DFT results

PET-OMat-S (machine-learned potential) run on GaI4NaRb2 (P2/m) finished: atomic volume = 43.7 Å³/atom
DFT-PBEsol run on As2BaMnO2SrZn2 (I4mm) finished: atomic volume = 17.8 Å³/atom
DFT-PBEsol run on HfTiNbN3 (I4mm), at 1.5 GPa finished: atomic volume = 10.5 Å³/atom
vdW-DF-cx run on Ag2SrZn3 (P6/mmm) finished: atomic volume = 19.1 Å³/atom
r2SCAN+U+rVV10 run on Fr2I5Mn (I4mm) finished: atomic volume = 47.5 Å³/atom
DFT (r2SCAN) run on ordered Sn0.0625Ge0.125Si0.8125 (P-42m) finished: atomic volume = 21.2 Å³/atom
r2SCAN+rVV10 run on AcBi2 (Cmce) finished: atomic volume = 35.6 Å³/atom
DFT (r2SCAN) run on Sr2PdAlO6 (R-3m) finished: atomic volume = 12.1 Å³/atom
hybrid DFT (HSE06) run on As2Ba2ClLa (P-3m1) finished: atomic volume = 34.1 Å³/atom
r2SCAN+rVV10 run on ordered Cs0.6Li0.4I (Imm2) finished: atomic volume = 40.8 Å³/atom
DFT (r2SCAN) run on La3Sb2Se3 (P4/nmm) finished: atomic volume = 28.7 Å³/atom
DFT (r2SCAN) run on Ta5CrMn4 (P4/mmm) finished: atomic volume = 14.3 Å³/atom
DFT-PBEsol run on LiS2TlZn (I-4m2) finished: atomic volume = 19.8 Å³/atom
DFT-PBEsol run on cotunnite-type SnCl2 (Pnma) finished: atomic volume = 25.6 Å³/atom; vs experiment: volume = 26.49 Å³/atom (diffraction)
DFT (r2SCAN) run on AuSbY (P63/mmc) finished: atomic volume = 24.6 Å³/atom
vdW-DF2 run on O (I4/mmm), at 2 GPa finished: atomic volume = 10.8 Å³/atom